Computed values

HoPdSn (space group Pnma); r2SCAN meta-GGA; cell volume per atom 22 Å³/atom; vs experiment: volume = 21.37 Å³/atom (diffraction)
HgTe (space group #154), indium incorporated on the mercury sublattice (InHg); DD-RSH-CAM; charge-state transition level (0/+) referenced to the VBM 0.94 eV; donor ionization energy (0/+) 0.00 eV
Ca₂Cu₃Zn (space group #69); r2SCAN meta-GGA; cell volume per atom 20 Å³/atom
LiAuSe (space group #70); r2SCAN meta-GGA; EFG tensor eigenvalue Vzz for Li -0.079 ×10²¹ V/m²; ηQ(Li) 0.86; unsigned quadrupole coupling constant (QCC) of Li 0.077 MHz; frequency of the uppermost Li NQR line 0.043 MHz; EFG tensor eigenvalue Vzz for Se -20.2 ×10²¹ V/m²; ηQ(Se) 0.61
TiWCr (space group #107); r2SCAN meta-GGA; imaginary part of the dielectric constant due to interband transitions at 0.5 eV 41; imaginary part of the dielectric constant due to interband transitions at 0.75 eV 33; imaginary part of the dielectric constant due to interband transitions at 1 eV 26; imaginary part of the dielectric constant due to interband transitions at 1.25 eV 25; imaginary part of the dielectric constant due to interband transitions at 1.5 eV 35; imaginary part of the dielectric constant due to interband transitions at 2 eV 31
Be₄Si₂O₇(OH)₂ (space group #36); r2SCAN meta-GGA; maximum phonon frequency 3734 cm^-1; maximum longitudinal phonon frequency at the Gamma point 3734 cm^-1; phonon band centre 717 cm^-1; Debye characteristic temperature from the first moment of the phonon spectrum 1376 K; largest gap in the phonon spectrum 2460 cm^-1; zero-point energy (ZPE) 133.4 meV/atom
SrNiRh (space group #74); r2SCAN meta-GGA; second-order elastic constant C44 44.3 GPa; second-order elastic constant C55 52.0 GPa; second-order elastic constant C66 36.7 GPa
Sc₅SbSe₄ (space group #12), chlorine incorporated on the selenium sublattice (ClSe) (site 1 of 2), 1 in 12; OFR2; near-Fermi-level density of states (DOS, window half-width ≈ 0.4 eV) 0.604 states/eV per atom
(10-11)-oriented SrMg₂ Laves phase surface, top layer Mg, then Mg and Mg and, on the other side, top layer Sr, then Sr and 2 Mg; r2SCAN meta-GGA; surface energy averaged over both terminations 0.69 J/m^2; mean tensile surface stress τ (in-plane average) 0.3 N/m
MoWS₆ (space group #12); SCAN+rVV10; theoretical band gap 0.0 eV
BaMn₂NP (space group #63); MACE-MPA-0 (machine-learned potential) (remark: not the ground state); cell volume per atom 16 Å³/atom
BiPdCl6 (space group C2/m); r2SCAN+rVV10 shifted to the HSE06 gap; n(0) 2.49; electronic contribution to the dielectric constant 6.22; Δn (long-wavelength limit) 0.684; birefringence (λ = 589 nm) 1.368; optical absorption edge at 1 μm⁻¹ (direct transitions only) 1.34 eV; theoretical E_onset − Eg 0.19 eV
InGa₃O₆ (space group #8), hydrogen interstitial (Hᵢ); DD-RSH-CAM (remark: The perfect crystal gains by a distortion that a defect or a carrier set off in another calculation, so it is probably unstable at 0 K, and these numbers are for the undistorted form); charge-state transition level (0/+) referenced to the VBM 4.66 eV; donor ionization energy (0/+) 0.02 eV
tetragonal MoSi₂ (001)/monoclinic Ta₂O₅ (110) interface; r2SCAN+rVV10; minimum interfacial distance 1.73 Å; interfacial dipole 0.568 eV
YZr4O9 (space group P1); r2SCAN meta-GGA; theoretical Eg^dir 0.49 eV
a-GeSeS (atomic ratio Ge:Se:S = 33:30:37); r2SCAN+rVV10 (remark: a learned potential made the glass); high-frequency dielectric constant ε∞ 5.01; ε(0) 7.03
Ge₂ON₂ (space group #36), oxygen vacancy (VO); r2SCAN with HSE06 band edges; charge-state transition level (0/2+) referenced to the VBM 1.09 eV; charge-state transition level (0/2+) under the CBM 3.35 eV; acceptor ionization energy (-/0) 4.25 eV; charge-state transition level (-/0) under the CBM 0.18 eV
LiGeF₃ (space group #148); r2SCAN+rVV10; formation energy relative to the convex hull 66 meV/atom; crystal binding energy relative to isolated atoms 4.31 eV/atom; density 3.34 g/cm³
SrZn(AsO₄)(OH) (space group #19); r2SCAN meta-GGA; EFG tensor eigenvalue Vzz for As 2.47 ×10²¹ V/m²; ηQ(As) 0.85; unsigned quadrupole coupling constant (QCC) of As 18.6 MHz; frequency of the uppermost As NQR line 10.4 MHz
GeSi3C4 (space group Pmn21); evGW0 from r2SCAN; minimum vertical QP gap in eigenvalue-only self-consistent GW with fixed W (evGW0) 3.88 eV
BaIrO₄ (space group #2); r2SCAN meta-GGA (remark: the magnetic order is undecided); site magnetic moment (max.) 0.32 μB; Js 0.00 T; energy change from FM to the most stable non-FM ordering -1 meV per magnetic atom
B₆As (space group #53); r2SCAN meta-GGA; density 3.48 g/cm³; energy above the convex hull of competing phases 174 meV/atom; crystal binding energy relative to isolated atoms 5.75 eV/atom; vs experiment: B6As (boron carbide type, rhombohedral, R-3m): density = 3.583 g/cm³ (300 K, X-ray)
Bi2OS2 (space group P4/nmm), (001) surface, ending in S over Bi; r2SCAN+rVV10; E_surf 0.3 J/m^2
AuS₂O₆F₂ (space group #2); r2SCAN+rVV10; n-type DOS effective mass 12 m_0; conduction band effective density of states Nc at 300 K 9.9e+20 per cm³; ΔE to next CB (same spin) 2.48 eV; hole effective mass mh* 21 m_0; mh* (DOS) 18 m_0; valence band effective density of states Nv at 300 K 2e+21 per cm³
Cu3Au4 (space group I4/mmm); r2SCAN meta-GGA; heat of formation 0.0 eV/atom
Pd₅AuSn₃ (space group #193); DFT (PBEsol); stiffness matrix element C33 233.3 GPa; stiffness matrix element C44 28.96 GPa; Poisson's ratio (Voigt–Reuss–Hill average) 0.377; aggregate compressional wave velocity VP 4.244 km s⁻¹; polycrystalline shear wave velocity 1.886 km s⁻¹; elastic-constant Debye temperature TD 247.5 K
TaCrGa (space group Imma); r2SCAN meta-GGA; unsigned quadrupole coupling constant (QCC) of Cr 6.80 MHz; frequency of the uppermost Cr NQR line 3.45 MHz; EFG tensor eigenvalue Vzz for Ga 6.71 ×10²¹ V/m²; ηQ(Ga) 0.69; unsigned quadrupole coupling constant (QCC) of Ga 27.7 MHz; frequency of the uppermost Ga NQR line 14.9 MHz
Sc₂NiIr₅B₂ (space group #127); r2SCAN meta-GGA; N(EF) including spin-orbit coupling 0.30 per eV per atom; cohesive energy with SOC 6.43 eV/atom
Ni₂Sn₃ (space group #164); DFT-LDA (remark: doubtful: it includes the strain energy of another functional's geometry); heat of formation -0.1 eV/atom
LaPdCu (space group #187); r2SCAN meta-GGA; incompressibility 82 GPa
La₄GeTeS₂ (space group #10); r2SCAN+rVV10; EFG tensor eigenvalue Vzz for Ge -0.82 ×10²¹ V/m²; ηQ(Ge) 0.97; unsigned quadrupole coupling constant (QCC) of Ge 3.88 MHz; frequency of the uppermost Ge NQR line 0.594 MHz; EFG tensor eigenvalue Vzz for Te -3.36 ×10²¹ V/m²; ηQ(Te) 0.88
CoRu₃As₈ (space group #10); r2SCAN meta-GGA; occupation n_4p per As atom 3.3; mean energy of the filled arsenic 4p states measured from the Fermi level -3.90 eV